[experimental] YbI2 (CdI2 type (C6), P-3m1, 3 atoms per cell): unit-cell volume = 122 Å³
[experimental] MnSeO3 (Pnma, 20 atoms per cell, 295 K, powder XRD): unit-cell volume = 246 Å³